DFT results

- cubic CsSnCl₃: r²SCAN0 calculated smallest direct band-gap energy Eg,dir 1.94 eV [experiment: band gap 2.83 eV (cubic perovskite, powder, 300 K, UV-visible diffuse reflectance)]
- KPdF₃ (Pm3̄m): HSE calculated smallest direct band-gap energy Eg,dir 4.04 eV
- Li₂NpCl₆ (P4₂/mnm): HSE calculated smallest direct band-gap energy Eg,dir 3.47 eV
- BaFeN₃ (Cmcm): HSE calculated smallest direct band-gap energy Eg,dir 1.73 eV
- EuSc₃(BO₃)₄ (C2/c): r²SCAN calculated smallest direct band-gap energy Eg,dir 0.27 eV
- Cs₂GaBSe₄ (C2): HSE calculated smallest direct band-gap energy Eg,dir 3.56 eV, calculated Eg (with SOC) 3.31 eV
- NaAcCl₄ (I4₁/amd): HSE calculated smallest direct band-gap energy Eg,dir 6.01 eV, calculated Eg (with SOC) 5.85 eV, calculated direct band gap with SOC 6.01 eV
- BeSb₂O₆ (P4₂/mnm): r²SCAN calculated smallest direct band-gap energy Eg,dir 2.36 eV, calculated Eg (with SOC) 2.36 eV